Calculated properties

Ca2MnTiO6 (P21/c) / r²SCAN+U / isochoric molar heat capacity at 50 K: 16 J/(mol K) / isochoric molar heat capacity at 100 K: 67 J/(mol K) / isochoric molar heat capacity at 200 K: 149 J/(mol K) / isochoric molar heat capacity at 298 K: 191 J/(mol K) / isochoric molar heat capacity at 600 K: 232 J/(mol K) / isochoric molar heat capacity at 1000 K: 243 J/(mol K)
HfMoP (P-62m) / DFT-r2SCAN / isochoric molar heat capacity at 50 K: 13.5 J/(mol K) / isochoric molar heat capacity at 100 K: 36.6 J/(mol K) / isochoric molar heat capacity at 200 K: 59.1 J/(mol K) / isochoric molar heat capacity at 298 K: 66.9 J/(mol K) / isochoric molar heat capacity at 600 K: 72.6 J/(mol K) / isochoric molar heat capacity at 1000 K: 74.1 J/(mol K)
CdZnTeSe (Cc) / r²SCAN+rVV10 / isochoric molar heat capacity at 50 K: 42.8 J/(mol K) / isochoric molar heat capacity at 100 K: 74.4 J/(mol K) / isochoric molar heat capacity at 200 K: 92.0 J/(mol K) / isochoric molar heat capacity at 298 K: 96.0 J/(mol K) / isochoric molar heat capacity at 600 K: 98.8 J/(mol K) / isochoric molar heat capacity at 1000 K: 99.6 J/(mol K)
Y2ZnMnO6 (P21/c) / r²SCAN+U / isochoric molar heat capacity at 50 K: 23 J/(mol K) / isochoric molar heat capacity at 100 K: 74 J/(mol K) / isochoric molar heat capacity at 200 K: 153 J/(mol K) / isochoric molar heat capacity at 298 K: 194 J/(mol K) / isochoric molar heat capacity at 600 K: 233 J/(mol K) / isochoric molar heat capacity at 1000 K: 243 J/(mol K)
TlErSe2 (R-3m) / r²SCAN+rVV10 / isochoric molar heat capacity at 50 K: 52.8 J/(mol K) / isochoric molar heat capacity at 100 K: 81.6 J/(mol K) / isochoric molar heat capacity at 200 K: 94.4 J/(mol K) / isochoric molar heat capacity at 298 K: 97.2 J/(mol K) / isochoric molar heat capacity at 600 K: 99.2 J/(mol K) / isochoric molar heat capacity at 1000 K: 99.6 J/(mol K)
Nb5Pd4P4 (I4/m) / DFT-r2SCAN / isochoric molar heat capacity at 50 K: 70 J/(mol K) / isochoric molar heat capacity at 100 K: 174 J/(mol K) / isochoric molar heat capacity at 200 K: 265 J/(mol K) / isochoric molar heat capacity at 298 K: 294 J/(mol K) / isochoric molar heat capacity at 600 K: 316 J/(mol K) / isochoric molar heat capacity at 1000 K: 321 J/(mol K)
CaMgGeO4 (Pnma) / DFT-r2SCAN / isochoric molar heat capacity at 50 K: 13.3 J/(mol K) / isochoric molar heat capacity at 100 K: 47.6 J/(mol K) / isochoric molar heat capacity at 200 K: 102.2 J/(mol K) / isochoric molar heat capacity at 298 K: 130.2 J/(mol K) / isochoric molar heat capacity at 600 K: 160.3 J/(mol K) / isochoric molar heat capacity at 1000 K: 169.4 J/(mol K)
Sn(SO4)2·2H2O (P21/c) / r²SCAN+rVV10 / isochoric molar heat capacity at 50 K: 42 J/(mol K) / isochoric molar heat capacity at 100 K: 97 J/(mol K) / isochoric molar heat capacity at 200 K: 173 J/(mol K) / isochoric molar heat capacity at 298 K: 230 J/(mol K) / isochoric molar heat capacity at 600 K: 323 J/(mol K) / isochoric molar heat capacity at 1000 K: 369 J/(mol K)
Ca4Al6O12S (I-43m) / DFT-r2SCAN / isochoric molar heat capacity at 50 K: 62 J/(mol K) / isochoric molar heat capacity at 100 K: 166 J/(mol K) / isochoric molar heat capacity at 200 K: 313 J/(mol K) / isochoric molar heat capacity at 298 K: 402 J/(mol K) / isochoric molar heat capacity at 600 K: 515 J/(mol K) / isochoric molar heat capacity at 1000 K: 550 J/(mol K)
MgBeSn2As4 (I-4) / r²SCAN+rVV10 / isochoric molar heat capacity at 50 K: 56.0 J/(mol K) / isochoric molar heat capacity at 100 K: 111.2 J/(mol K) / isochoric molar heat capacity at 200 K: 162.4 J/(mol K) / isochoric molar heat capacity at 298 K: 180.0 J/(mol K) / isochoric molar heat capacity at 600 K: 194.4 J/(mol K) / isochoric molar heat capacity at 1000 K: 197.6 J/(mol K)
pyrochlore LHO (La2Hf2O7) (Fd-3m) / DFT-r2SCAN / isochoric molar heat capacity at 50 K: 45 J/(mol K) / isochoric molar heat capacity at 100 K: 106 J/(mol K) / isochoric molar heat capacity at 200 K: 185 J/(mol K) / isochoric molar heat capacity at 298 K: 222 J/(mol K) / isochoric molar heat capacity at 600 K: 258 J/(mol K) / isochoric molar heat capacity at 1000 K: 268 J/(mol K) [experiment: heat capacity = 229.4 J/(mol K) (298.15 K, adiabatic calorimetry)]
SrCu2(TeO3)2Cl2 (P21) / DFT-r2SCAN / isochoric molar heat capacity at 50 K: 74 J/(mol K) / isochoric molar heat capacity at 100 K: 151 J/(mol K) / isochoric molar heat capacity at 200 K: 228 J/(mol K) / isochoric molar heat capacity at 298 K: 266 J/(mol K) / isochoric molar heat capacity at 600 K: 306 J/(mol K) / isochoric molar heat capacity at 1000 K: 317 J/(mol K)
LaPS (Pnma) / DFT-r2SCAN / isochoric molar heat capacity at 50 K: 16.8 J/(mol K) / isochoric molar heat capacity at 100 K: 41.1 J/(mol K) / isochoric molar heat capacity at 200 K: 61.8 J/(mol K) / isochoric molar heat capacity at 298 K: 68.4 J/(mol K) / isochoric molar heat capacity at 600 K: 73.2 J/(mol K) / isochoric molar heat capacity at 1000 K: 74.1 J/(mol K)
Sr2LaCoMnO7 (Cm) / r²SCAN+U / isochoric molar heat capacity at 50 K: 41 J/(mol K) / isochoric molar heat capacity at 100 K: 115 J/(mol K) / isochoric molar heat capacity at 200 K: 210 J/(mol K) / isochoric molar heat capacity at 298 K: 251 J/(mol K) / isochoric molar heat capacity at 600 K: 286 J/(mol K) / isochoric molar heat capacity at 1000 K: 294 J/(mol K)
Mg3Mn2O8 (Cmce) / r²SCAN+U / isochoric molar heat capacity at 50 K: 18 J/(mol K) / isochoric molar heat capacity at 100 K: 79 J/(mol K) / isochoric molar heat capacity at 200 K: 181 J/(mol K) / isochoric molar heat capacity at 298 K: 235 J/(mol K) / isochoric molar heat capacity at 600 K: 295 J/(mol K) / isochoric molar heat capacity at 1000 K: 313 J/(mol K)
SrCaGaGeN (P21/m) / DFT-r2SCAN / isochoric molar heat capacity at 50 K: 33.5 J/(mol K) / isochoric molar heat capacity at 100 K: 72.0 J/(mol K) / isochoric molar heat capacity at 200 K: 102.5 J/(mol K) / isochoric molar heat capacity at 298 K: 112.5 J/(mol K) / isochoric molar heat capacity at 600 K: 121.5 J/(mol K) / isochoric molar heat capacity at 1000 K: 123.5 J/(mol K)